Ba2Rh2Zn in #166 by HSE06 => V/N 34 A^3/atom
CaAg4Au in F-43m by r²SCAN => V/N 20 A^3/atom
HfZr2B2 in #12 by PET-OMAD-S (machine-learned potential) => V/N 17 A^3/atom
Fr3KHg2F9 in P-3m1 by r²SCAN => V/N 20 A^3/atom
Th3P4-type La3Se4 by PBEsol => V/N 26 A^3/atom; vs observed: volume = 26.45 Å³/atom (diffraction)
Y2ZrN3 in #164 by r²SCAN => V/N 14 A^3/atom
Pb2Cd2SnS5 in I4mm, +0.5% biaxial strain in the (110) plane by HSE06 => V/N 24 A^3/atom
Cu2HgIn2Se5 in #8 by MACE-MPA-0+D3(BJ) (machine-learned potential) => V/N 25 A^3/atom
chalcopyrite CdGeAs2 in I-42d by LAK => V/N 27 A^3/atom
ordered ZnS0.75Te0.25 in #160 by HSE06 => V/N 22 A^3/atom
BaCdZnSb2 in #62 by HSE06+D3 => V/N 28 A^3/atom
Li4CuNI2 in #71 by PBEsol => V/N 19 A^3/atom
Ti4Zn3In in #123 by r²SCAN => V/N 16 A^3/atom
Pd6Cu2Au in #69 by r²SCAN => V/N 15 A^3/atom
YCuS2 in #12 by HSE12s => V/N 21 A^3/atom; vs observed: YCuS2 (Pnma): volume = 21.06 Å³/atom (diffraction)
MgWMoN4 in #160 by r²SCAN => V/N 10 A^3/atom
Cs2TlAlCl6 in #225, +0.75% biaxial strain in the (111) plane by PET-OMat-S+D3(BJ) (machine-learned potential) => V/N 31 A^3/atom
Li7Ba2CuN4 in #44 by r²SCAN => V/N 15 A^3/atom
NbIr7 in #225 by r²SCAN => V/N 15 A^3/atom
SrGeO3 in #14 by r²SCAN => V/N 15 A^3/atom; vs observed: SrGeO3 (C2/c): volume = 15.91 Å³/atom (293 K, diffraction)
La4AuAg2In in #166 by PET-MAD-S 1.6 (machine-learned potential) => V/N 28 A^3/atom
Mg0.938Sn0.062O in #225, random substitutional alloy by r²SCAN => V/N 10 A^3/atom
Ca3Au7Sn3 in #176 by r²SCAN => V/N 22 A^3/atom
MoFe3Te4 in #215 by r²SCAN (remark: doubtful) => V/N 26 A^3/atom